We ran r2SCAN meta-GGA on TiTa5Ir2 (space group P-4m2) (remark: metallic, and in good metals electrons carry most of the heat) and found that its electronic thermal conductivity κe at 300 K estimated using the Wiedemann-Franz law is 30 W m-1 K-1, its ratio of bulk to shear moduli (K/G) is 1.98, its longitudinal sound velocity is 4.99 km/s, its transverse elastic wave velocity vt is 2.75 km/s, its average sound velocity is 3.06 km/s, its Debye temperature θD is 356 K and its minimum lattice thermal conductivity κ_min is 0.89 W m-1 K-1.

When hexagonal C2 In1 Se1 Ti4 (space group P-6m2, no. 187) is calculated with r2SCAN meta-GGA (remark: metallic, and in good metals electrons carry most of the heat), the electronic thermal conductivity κe at 300 K estimated using the Wiedemann-Franz law is 42 W m-1 K-1, the ratio of bulk to shear moduli (K/G) is 1.31, the longitudinal sound velocity is 7.11 km/s, the transverse elastic wave velocity vt is 4.37 km/s, the average sound velocity is 4.83 km/s, the Debye temperature θD is 593 K and the minimum lattice thermal conductivity κ_min is 1.5 W m-1 K-1.

We ran r2SCAN meta-GGA on monoclinic Al3 Si2 Y2 (space group C2/m, no. 12) (remark: metallic, and in good metals electrons carry most of the heat) and found that its electronic thermal conductivity κe at 300 K estimated using the Wiedemann-Franz law is 48 W m-1 K-1, its ratio of bulk to shear moduli (K/G) is 1.29, its longitudinal sound velocity is 6.89 km/s, its transverse elastic wave velocity vt is 4.25 km/s, its average sound velocity is 4.69 km/s, its Debye temperature θD is 523 K and its minimum lattice thermal conductivity κ_min is 1.2 W m-1 K-1.

When rhombohedral Ge2 Mg1 (space group R-3m, no. 166) is calculated with r2SCAN meta-GGA (remark: metallic, and in good metals electrons carry most of the heat), the Wiedemann–Franz estimate of the electron thermal conductivity in PBEsol at 300 K is 20 W m-1 K-1, the ratio of bulk to shear moduli (K/G) is 1.85, the longitudinal sound velocity is 4.74 km/s, the transverse elastic wave velocity vt is 2.66 km/s, the average sound velocity is 2.96 km/s, the Debye temperature θD is 321 K and the minimum lattice thermal conductivity κ_min is 0.74 W m-1 K-1.

We ran r2SCAN meta-GGA on Nb2AlC MAX phase (space group P63/mmc) (remark: metallic, and in good metals electrons carry most of the heat) and found that its electronic thermal conductivity κe at 300 K estimated using the Wiedemann-Franz law is 45 W m-1 K-1, its ratio of bulk to shear moduli (K/G) is 1.55, its longitudinal sound velocity is 7.34 km/s, its transverse elastic wave velocity vt is 4.32 km/s, its average sound velocity is 4.79 km/s, its Debye temperature θD is 584 K and its minimum lattice thermal conductivity κ_min is 1.5 W m-1 K-1. When it is measured, the longitudinal speed of sound is 7165 m/s, or 7.165 km/s (211 MAX phase), the transverse speed of sound is 4.306 km/s (polycrystal, ultrasonic speeds of sound) and the Debye temperature is 577 K (polycrystal, from elastic constants, ultrasonic speeds of sound).

When rhombohedral C2 Ti1 V2 (space group R-3m, no. 166) is calculated with r2SCAN meta-GGA (remark: metallic, and in good metals electrons carry most of the heat), the electronic thermal conductivity κe at 300 K estimated using the Wiedemann-Franz law is 42 W m-1 K-1, the ratio of bulk to shear moduli (K/G) is 1.71, the longitudinal sound velocity is 8.80 km/s, the transverse elastic wave velocity vt is 5.05 km/s, the average sound velocity is 5.61 km/s, the Debye temperature θD is 761 K and the minimum lattice thermal conductivity κ_min is 2.2 W m-1 K-1.